First-principles data

SeS (selenium monosulfide) in P1, (001) surface plane, a half layer of Se termination above Se, S and Se and, on the other side, a half layer of Se termination above S, S, Se and S by r²SCAN+rVV10 → averaged surface energy E_surf 0.30 J m⁻², mean tensile surface stress averaged over in-plane directions -0.1 N/m
BaRuSn3 in I4mm by r2SCAN meta-GGA → real relative permittivity (n² − k²) at 633 nm -2.1, imaginary dielectric function ε2(633 nm) 14
amorphous aluminum-hafnium-oxygen (25 at.% Al, 12.5 at.% Hf and 62.5 at.% O), Ru dopant on an Al site, avg. over sites by HSE06 hybrid DFT (remark: this method missed its lab check; a learned potential made the glass) → Et − EV, vertical transition +3 → +2 1.54 eV, unrelaxed charge transition level, energy below E_CBM, +3 → +2 in the +3 geometry 4.18 eV, Et − EV, vertical transition +2 → +1 2.39 eV, unrelaxed charge transition level, energy below E_CBM, +2 → +1 in the +2 geometry 3.34 eV, Et − EV, vertical transition +1 → +2 0.35 eV, unrelaxed charge transition level, energy below E_CBM, +1 → +2 in the +1 geometry 5.38 eV
MgMnPt4Ga2 in C2/m by r2SCAN meta-GGA → intraband plasma frequency 6.29 eV, rms electron group velocity at EF 8.83 ×10⁵ m/s, product of resistivity and mean free path 11.4 ×10⁻¹⁶ Ω m², lowest Drude plasma frequency 4.27 eV, ħω_p (max) 7.42 eV, resistivity–mean free path product along the best axis 8.24 ×10⁻¹⁶ Ω m²
Zn3Ga4Al in R-3m by r2SCAN meta-GGA → ħω_p (intraband, unscreened) 10.38 eV, minimum principal-axis bare plasma energy ħω_p,min 10.22 eV, first (lowest) plasmon energy 13.46 eV, plasmonic figure of merit −ε′/ε″ at 633 nm 1.6, total solar absorptance of an opaque surface 11 %, light transmittance τv of a 10 nm layer 10 %
hafnium tin carbide MAX phase by r²SCAN+rVV10 → atomic volume 17 Å³/atom
Ag5GaSi2O8 in P-4 by r2SCAN meta-GGA → E_f -1.5 eV atom⁻¹
Pb3SnS4 in Pm-3m by GGA-PBEsol → Hill shear modulus 32.84 GPa, VRH-averaged elastic modulus E 83.36 GPa, c11 149.6 GPa, c12 15.52 GPa, c44 19.46 GPa, Poisson's ratio νH in the Hill approximation 0.269
Fe6SnSi in R-3m by GGA-PBEsol → density of states N(E) averaged over approximately EF ± 0.2 eV 0.727 states/eV per atom, spin polarisation of the electronic states near the Fermi level -16.04 %, maximum local spin moment 2.491 μB, magnetocrystalline anisotropy K per atom (K > 0 for an easy axis) 0.027 meV per atom, K_MCA (> 0 for an easy axis) 0.367 MJ/m³, orbital moment of the most magnetic element 0.035 μB
SrCa2Ni9 in R-3m by WC → net magnetization 0.2 Bohr magnetons per atom
rhombohedral LAO by r2SCAN meta-GGA → wavenumber of the lowest-lying optical phonon at the Brillouin zone centre (negative if imaginary) 30.37 cm-1, average lattice thermal conductivity at 300 K 10.53 W/(m·K), phonon thermal conductivity κph in the plane normal to c at 300 K 9.774 W/(m·K), lattice contribution to the c-axis thermal conductivity at 300 K 12.03 W/(m·K), Tr(κL)/3 at 300 K with zero isotopic mass variance 10.54 W/(m·K); vs measured: thermal conductivity 9 W/(m K) (295 K), thermal conductivity 11.5 W/(m K) (295 K, dc heated bar)
Ni4TiGeO8 in F-43m by r²SCANh → E_f -2.0 eV atom⁻¹
SrPt2AlSi in P4/nmm by r2SCAN meta-GGA → bulk modulus 116 GPa
Sr6Ni2RuO12 in C2/m by r²SCAN+U → on-site magnetic moment m_Ni 1.07 μB, on-site magnetic moment m_Ru 1.31 μB
BaAgTeF in P4/nmm, N on Te's site, in the growth that favours it most by r²SCAN+rVV10 with HSE06 band edges (remark: further charges may be stable) → E_f(q = 0, EF = E_VBM) 4.69 eV, E_f(q = -1, EF = E_VBM) 5.51 eV
huntite (CaMg3(CO3)4), Cl dopant on an O site, 9e site (0.86, 0, 0.5) by r²SCAN with HSE06 band edges → ZPL (h⁺ capture at q = 0) 4.29 eV, relaxation energy for hole capture in charge state 0 2.40 eV, average phonon energy ⟨ħω⟩ for hole trapping at a defect of charge 0 84 meV, Huang–Rhys factor (lower bound) for hole capture in the 0 charge state 28.4, classical hole capture barrier (q = 0) 0.38 eV, luminescence band maximum for radiative capture of a hole by the defect with charge 0 1.90 eV
SrCaY2 in P4mm by r2SCAN meta-GGA → 4d-projected electron count per Y site in the occupied bands 2.1, centre of gravity of the occupied Y 4d states with respect to the Fermi energy -0.72 eV
stannite CuZn2InS4 by r²SCAN with spin–orbit coupling (remark: The undoped crystal's own electrons and holes change the coefficient by 10 μV/K or more up to 10¹⁸ per cm³ at 900 K, and the second set's often at heavier doping and lower temperature too. Those values hang on the gap, and on giving electrons and holes the same relaxation time. r2SCAN usually makes a gap too narrow. HSE06 gives these bands a gap of 2.04 eV) → σ/τ (undoped, 900 K) 0.0065 ×10¹⁸ per Ω m s
K2CdO2 in Pbcn by HSE06 hybrid DFT → net magnetization 0.0 Bohr magnetons per atom
K2LaAgI6 in P-3m1 by DSH → calculated direct gap Eg,dir 4.819 eV
FeSnF4 in P-1 by r²SCAN+U → average net Bader charge per Fe atom 1.61 e, average net Bader charge per Sn atom 1.63 e, average net Bader charge per F atom -0.81 e
ScZrAu4 in P4/mmm by r2SCAN meta-GGA → real relative permittivity (n² − k²) at 633 nm 12, imaginary dielectric function ε2(633 nm) 21
Zr6CrAs2 in P-62m by r2SCAN meta-GGA → bulk modulus 108 GPa
PtZnSn in Pnma by r2SCAN meta-GGA → (ρλ)_max (worst transport axis) 12.9 ×10⁻¹⁶ Ω m²